Simulation summary

r²SCAN run on Sc4RuGa in P4/mmm finished: largest spin moment within a sphere = 0.44 μB
r²SCAN run on TaCrMnGa in F-43m finished: sizes of spin moments (with spin-orbit coupling, Ta) = 0.40 μB, sizes of spin moments (with spin-orbit coupling, Cr) = 2.45 μB, sizes of spin moments (with spin-orbit coupling, Mn) = 1.00 μB, net spin moment (with spin-orbit coupling) = 3.00 μB per formula unit
rVV10 run on Tl2Pb2S3 in C2/m, biaxially strained by -1% in the (001) plane finished: lowest optical phonon at the zone centre (negative if imaginary) = 36.09 cm⁻¹
r²SCAN run on RuIr2Ga3 in Cmmm, 99Ru Mössbauer spectrum finished: isomer shift against Ru metal (Ru) = -0.64 mm/s
PET-MAD-S 1.6 (machine-learned potential) run on AgCuSe in P63/mmc finished: volume = 18.2 Å³/atom; vs observed: AgCuSe (Pmmn): volume 17.57 Å³/atom (diffraction)
GGA-PBEsol run on La2CoPdGe4Si2 in P4mm, (1+1) SL finished: volume = 18.3 Å³/atom
r2SCAN+rVV10 run on Au3SbS3 in P21/c finished: mean Bader charge (Au) = 0.16 e, mean Bader charge (Sb) = 1.20 e, mean Bader charge (S) = -0.56 e
r²SCAN run on Ca2CuAu3Al4 in P-4m2 finished: Young's modulus = 65.0 GPa, Poisson ratio = 0.38, density = 7.16 g/cm³, hydrostatic bulk modulus = 87.1 GPa
r²SCAN run on ordered Ga0.5Al0.5N in Cm, [100] axis strained by +2.25%, remaining dimensions unchanged finished: lowest optical phonon at the zone centre (negative if imaginary) = 158.8 cm⁻¹, mean electronic relative permittivity = 4.830, long-wavelength refractive index (mean over directions) = 2.198; vs observed: Ga0.5Al0.5N (alloy, P63mc): electronic permittivity 4.4 (film, in the basal plane, infrared ellipsometry)
r2SCAN+rVV10 run on Sr3Ca3As4P2 in P-62m (remark: without LO-TO splitting) finished: highest zone-center phonon frequency = 355 cm-1
r2SCAN+rVV10 run on K3Th2PuSe6 in C2/m finished: sizes of spin moments (with spin-orbit coupling, Th) = 0.17 μB, sizes of spin moments (with spin-orbit coupling, Pu) = 5.05 μB
r2SCAN+U run on CaCrO2Br in C2/m finished: nearest neighbours (Cr–O) = 1.89 Å, nearest neighbours (Ca–O) = 2.26 Å, nearest neighbours (Ca–Br) = 2.95 Å
rVV10 run on KBaB5O9 in P21/c finished: formation energy = -2.67 eV/atom
r2SCAN+rVV10 run on KBa3Bi3SnO12 in R-3m finished: net magnetic moment = 0.00 μB/atom
r2SCAN shifted to the HSE06 gap run on Mg2ScTaO6 in R3 finished: onset of direct absorption at 1 per μm = 6.25 eV, calculated onset above band gap = 0.14 eV, onset of direct absorption at 10 per μm = 6.33 eV, direct absorption at 589 nm = 0.00 per μm, efficiency of an ideal solar cell 0.5 μm thick by direct absorption = 0.0 %
r²SCAN run on Fe4CoIr5 in Pmmm finished: net magnetic moment = 0.00 μB/atom
r2SCAN+U shifted to the HSE06 gap run on LiFeO2 in Pna21 finished: refractive index at long wavelengths = 1.92, electronic permittivity = 3.69, refractive index at 589 nm = 1.98, birefringence at long wavelengths = 0.056, birefringence at 589 nm = 0.065, Abbe number = 22; vs observed: LiFeO2 (cubic, Fm-3m): refractive index 2.4 (single crystal, at 671 nm)
r2SCAN+rVV10 run on TaV2Se6 in C2/m finished: states at Fermi level with spin-orbit coupling = 0.21 per eV per atom
r²SCAN run on Ru3Ti deposited on a-Al2O3 (remark: a learned potential made the glass; this method failed a lab check: effective work function on HfO₂) finished: effective work function = 4.24 eV
r²SCAN run on CuNiSn4 in R-3m finished: lowest optical phonon at the zone centre (negative if imaginary) = 67.63 cm⁻¹
r²SCAN run on Y2HfCu4Ge4 in Imm2 finished: formation energy = -0.60 eV/atom
r²SCAN run on ThNi2H2 in P6/mmm finished: shear modulus = 28.0 GPa, Young's modulus = 78.7 GPa, Poisson ratio = 0.41, density = 10.3 g/cm³, hydrostatic bulk modulus = 141 GPa, universal anisotropy index = 1.2
r2SCAN+U run on Sr3LaNi2O8 in Amm2 finished: field gradient Vzz (La) = -7.38 ×10²¹ V/m², field gradient's asymmetry (La) = 0.13, quadrupole coupling size (La) = 36.8 MHz, highest NQR line (La) = 7.86 MHz
r2SCAN+U run on BaLa2Fe2O7 in I4/mmm finished: bulk modulus = 159 GPa
r2SCAN+U and HSE06 run on β1-K2UF6 finished: strongest infrared line = 158 cm-1, strongest infrared line's intensity = 715 km/mol, total infrared intensity = 2165 km/mol, highest polar longitudinal frequency = 446 cm-1
r2SCAN + SOC run on HoBi2O4Br in P4/mmm, positive charge carriers (holes) finished: Seebeck coefficient at 600 K (doping 1e+18 per cm³) = 689 μV/K, Seebeck coefficient at 600 K (doping 1e+19 per cm³) = 491 μV/K, Seebeck coefficient at 600 K (doping 1e+20 per cm³) = 298 μV/K, Seebeck coefficient at 600 K (doping 1e+21 per cm³) = 134 μV/K
r²SCAN run on ZnB2O4(010) surface in C2/c, top layer 2 O, then Zn and 2 B finished: outer atoms move out from slab middle (O) = 0.05 Å
r²SCAN run on Ni2IrPt in P4/mmm finished: elastic constant (C11) = 429 GPa, elastic constant (C12) = 162 GPa, elastic constant (C13) = 200 GPa, elastic constant (C33) = 323 GPa, elastic constant (C44) = 151 GPa, elastic constant (C66) = 92.6 GPa
TPSS run on SrCaMgAsSb in Cmc21 finished: mean electron effective mass = 0.31 m_e
r2SCAN+rVV10 run on Pnma BiCuS2(001) covered by P-43m copper tantalum telluride (100) finished: shortest distance across = 2.40 Å
r²SCAN run on MoAs2 in P-6m2 finished: lowest optical phonon at the zone centre (negative if imaginary) = 178.6 cm⁻¹
r2SCAN+rVV10 run on amorphous 69Ta2O5–31Lu2O3 (mol%) (remark: a learned potential made the glass) finished: density = 7.877 g/cm³, Young's modulus = 88.644 GPa, mean coordination of the cations = 5.854, mean bond length = 2.059 Å, formation energy = -3.231 eV/atom